cotunnite (PbCl2) [Pnma], (100) surface, 11.3 Å film
functional: HSE06@PBE
VBM depth below vacuum: 6.51 eV

tetragonal K2TlInS4 [I-42m, tetragonal]
functional: r2SCAN meta-GGA
net spin moment: 0.00 μB/atom

monoclinic In2SeS [Cm, monoclinic], two-dimensional structure, layer count 2
functional: r2SCAN+rVV10
energy of cleavage: 0.24 J/m²

B2 YRh
functional: DFT-LDA
atomic volume: 18.8 Å³ per atom
experiment: volume = 19.77 Å³/atom (diffraction)

orthorhombic Na2Mg2SbAs [Pmma, orthorhombic], point defect Se_Sb, sublattice concentration 1/4
functional: DFT (PBE)
remark: doubtful: it includes the strain energy of another functional's geometry
substitution energy: -0.43 eV

tetragonal BaNi2As2 [I4/mmm, tetragonal]
functional: r2SCAN+rVV10
atomic volume: 19.8 Å³ per atom

zinc-blende BP [F-43m]
functional: DFT-LDA
atomic volume: 11.3 Å³ per atom
experiment: volume = 11.77 Å³/atom (diffraction)

tetragonal diplatinum silicide
functional: revPBE
lowest optical-branch frequency at the BZ center (negative for an imaginary mode): 126.3 cm⁻¹

tetragonal Co2Ga2Ge [P-4c2, tetragonal]
functional: r2SCAN meta-GGA
max. atomic moment: 0.82 μB
μ0M: 0.01 T
abs(P(EF)): 53 %
magnetic energy difference ΔE = E_other − EFM (lowest-energy other order): -9 meV per magnetic atom

tetragonal BaRu4B4 [P42/n, tetragonal]
functional: DFT (PBE)
D_calc: 8.17 g/cm³
E_hull (compound itself excluded from the hull): 48 meV per atom
E_coh per atom: 6.23 eV per atom
DOS(EF): 0.81 per eV per atom

AuIn2 [Fm-3m], +1% biaxial strain in the (111) plane
functional: DFT (PBEsol)
lowest optical-branch frequency at the BZ center (negative for an imaginary mode): 113.7 cm⁻¹
ρph(300 K) in the ab plane: 8.004 micro-ohm cm
phonon-limited electrical resistivity ρc at 300 K: 8.154 micro-ohm cm
electron-phonon interaction constant lambda: 0.407
electronic mean free path ℓ at 300 K: 14.89 nm
experiment: unstrained AuIn2 (Fm-3m): resistivity = 6.3 μΩ cm (273 K)

D022 TiAl3 [I4/mmm], -0.8% uniaxial strain along [001]
functional: DFT (PBEsol)
lowest optical-branch frequency at the BZ center (negative for an imaginary mode): 206.0 cm⁻¹
ρph(300 K) in the ab plane: 9.930 micro-ohm cm
phonon-limited electrical resistivity ρc at 300 K: 10.50 micro-ohm cm
electron-phonon interaction constant lambda: 0.163
electronic mean free path ℓ at 300 K: 15.06 nm
experiment: TiAl3 (I4/mmm): resistivity = 20 μΩ cm (film, approximate value)

Mg4ZnO4(OH)2 [P-3m1]
functional: r2SCAN+rVV10
D_calc: 3.78 g/cm³
E_hull (compound itself excluded from the hull): 27 meV per atom
E_coh per atom: 4.72 eV per atom

trigonal Hf2Ta3C3F [P-3m1, trigonal]
functional: r2SCAN+rVV10
D_calc: 13.30 g/cm³
E_hull (compound itself excluded from the hull): 58 meV per atom
E_coh per atom: 8.19 eV per atom
DOS(EF): 0.32 per eV per atom

triclinic Lu3Hf4Nb3O20 [P-1, triclinic]
functional: DFT (PBEsol)
atomic volume: 11.4 Å³ per atom

rhombohedral calcium uranate, temperature: 300
functional: Boltzmann equation in PBEsol
directionally averaged phonon thermal conductivity at 300 K calculated with PBEsol: 9.80 W/m·K

tetragonal Sr2ZnN2 [I4/mmm, tetragonal], +1.5% (001) biaxial strain
functional: DFT (PBEsol)
lowest optical-branch frequency at the BZ center (negative for an imaginary mode): 110.2 cm⁻¹
orientation-averaged phonon thermal conductivity at 300 K: 5.002 W/m·K
phonon thermal conductivity κph in the plane normal to c at 300 K: 4.385 W/m·K
c-axis component of the lattice thermal conductivity tensor at 300 K: 6.237 W/m·K
average lattice thermal conductivity of the isotopically pure crystal at 300 K: 5.090 W/m·K

tetragonal CsRbMgFeF6 [I-4m2, tetragonal]
functional: r2SCAN meta-GGA
max. atomic moment: 3.43 μB
μ0M: 0.00 T
magnetic energy difference ΔE = E_other − EFM (lowest-energy other order): -1 meV per magnetic atom

rhombohedral RhIrZn2 [R-3m, rhombohedral]
functional: r2SCAN meta-GGA
D_calc: 12.88 g/cm³
E_coh per atom: 4.14 eV per atom
DOS(EF): 0.39 per eV per atom

orthorhombic ScY2AlN4 [Cmmm, orthorhombic], at the lattice parameters of ScIn2AlN4
functional: DFT (PBEsol)
lowest optical-branch frequency at the BZ center (negative for an imaginary mode): -229.9 cm⁻¹

Fe2OBr4 [C2/m]
functional: r2SCAN+U+rVV10
atomic volume: 28.9 Å³ per atom

LiY2Ru [Amm2]
functional: r2SCAN+rVV10
D_calc: 5.46 g/cm³
E_hull (compound itself excluded from the hull): 183 meV per atom
E_coh per atom: 4.30 eV per atom
DOS(EF): 0.61 per eV per atom

YSbO2S [P2/c]
functional: DFT (PBE)
enthalpy of formation: -2.10 eV per atom

monoclinic potassium dithioferrate [C2/c, monoclinic]
functional: r2SCAN meta-GGA
D_calc: 2.64 g/cm³
E_hull (compound itself excluded from the hull): -62 meV per atom
E_coh per atom: 3.90 eV per atom
experiment: density = 2.663 g/cm³ (pore-free reference density)

CdBeSiSe4 [I-4]
functional: G0W0@r2SCAN
lowest direct r2SCAN+G0W0 bandgap: 3.93 eV
r2SCAN-based G0W0 direct–fundamental gap difference: 0.03 eV

monoclinic RaAsS3 [C2/m, monoclinic]
functional: r2SCAN+rVV10
D_calc: 4.72 g/cm³
E_hull (compound itself excluded from the hull): 11 meV per atom
E_coh per atom: 3.93 eV per atom

BeWO4 [F-43m]
functional: DFT (PBEsol)
remark: without LO-TO splitting
highest phonon wavenumber at q = 0 (without LO–TO splitting): 1076 cm⁻¹

hexagonal LaNi4Zn [P-6m2, hexagonal]
functional: r2SCAN meta-GGA
atomic volume: 14.5 Å³ per atom

Li2Au3Sn [P-3m1]
functional: r2SCAN with the coupling to phonons
r2SCAN Sommerfeld coefficient: 6.14 mJ/(mol K²)

Lu2Ni8Be9 [R-3m]
functional: r2SCAN meta-GGA
atomic volume: 10.6 Å³ per atom

tetragonal Na2Zn [I4/mcm, tetragonal]
functional: optB88-vdW
lowest optical-branch frequency at the BZ center (negative for an imaginary mode): 79.42 cm⁻¹

NaEuTi2O6 [Cm]
functional: r2SCAN meta-GGA
theoretical lowest direct bandgap: 0.38 eV